Simulation summary

crystal  symmetry  theory  atomic volume [Å^3/atom]  measured
GeS2  F222  HSE  54.0  GeS2 (I-42d): volume = 22.88 Å³/atom (diffraction)
Mn2ZrTe4  C2/m, monoclinic  r2SCAN+rVV10  27.0  -
Na4CeNp3N8  R-3m, rhombohedral  r²SCAN  14.9  -
Bi2NiO6  P42/mnm, tetragonal  HSEsol  12.1  -